compound  space group  case  measured  theory  remark  result
AgTaSi2Se6  P-31c  -  -  r2SCAN+rVV10  -  mass per unit volume 5.69 g/cm^3; E_hull (compound itself excluded from the hull) 106 meV atom⁻¹; crystal binding energy relative to isolated atoms 4.21 eV per atom
galena (lead sulfide)  Fm-3m  -  volume 26.15 Å³/atom (diffraction)  PET-OMAD-S (machine-learned potential)  -  V/N 25.7 Å³ per atom
orthorhombic LuCuS2  Pnma  -  -  a calculation of effective masses (r2SCAN on HSE06's structure, without spin-orbit coupling)  -  minimum eigenvalue of the hole effective-mass tensor 0.97 m₀; maximum eigenvalue of the hole effective-mass tensor 1.91 m₀; splitting between the top two valence bands at the VBM 0.01 eV; minimum interband spacing to the next-higher band over near-edge electron states 0.00 eV; closest approach in energy of the top valence band to the next lower band around the VBM 0.00 eV; r2SCAN mean effective mass m* of the heavier carrier type 1.39 m₀
KC2N3  Amm2  -  -  DFT-r2SCAN  -  enthalpy of formation -0.10 eV per atom
orthorhombic Pb3EuS4  Cmmm  -  -  r2SCAN+rVV10  -  enthalpy of formation -1.12 eV per atom
hexagonal BaCa3Te4  P63/mmc  -  -  r2SCAN+rVV10  -  electron effective mass m* 0.49 m₀
layered LiCoO2  R-3m  -1.5% biaxial strain in the (0001) plane  unstrained LiCoO2 (rhombohedral layered, R-3m): highest zone-centre phonon 595 cm⁻¹ (Raman spectroscopy)  DFT-PBEsol  without LO-TO splitting  highest-frequency Γ mode without LO–TO splitting 598 cm^-1
tetragonal Sr2MgZnF8  P4/mmm  periodic 2/2 multilayer  -  PBEsol+D3(BJ)  -  electron effective mass m* 0.67 m₀